r²SCAN+U gives Mn3Pd7O20 in P2/m a formation enthalpy of -0.89 eV atom⁻¹. LDA predicts that ordered ZrBr₂.₅Cl₁.₅ in No. 1 (+1.2% biaxial strain in the (010) plane) (remark: doubtful) has a harmonic mean of the directional hole effective masses of 1.357 mₑ. PET-MAD-S 1.6 (machine-learned potential) predicts that InBPSb in No. 160 (+3% biaxial strain in the (0001) plane) has a volume of 22.8 A^3/atom. r²SCAN+rVV10 predicts that Na₇Sb₆S₁₃ in No. 148 has a net magnetic moment μ of 0.00 μB per atom. PET-OMAD-S (machine-learned potential) gives RbLaS₂ in No. 166 a G_VRH of 18.04 GPa, an E_Hill of 45.72 GPa, an elastic stiffness coefficient c11 of 63.12 GPa, an elastic stiffness coefficient c12 of 25.63 GPa, an elastic stiffness coefficient c13 of 15.88 GPa and an elastic stiffness coefficient c33 of 55.52 GPa. MACE-MPA-0 (machine-learned potential) gives C15 TaV2 in Fd-3m a volume of 15.1 A^3/atom. As measured, it has a volume of 15.29 Å³/atom (diffraction). time-dependent LDA gives BaBeCl₄ in No. 88 a position of the main maximum of −Im(1/ε) in TD-DFT of 23.7 eV. r²SCAN predicts that SrCa₅Se in No. 160 has a volume of 40.8 A^3/atom.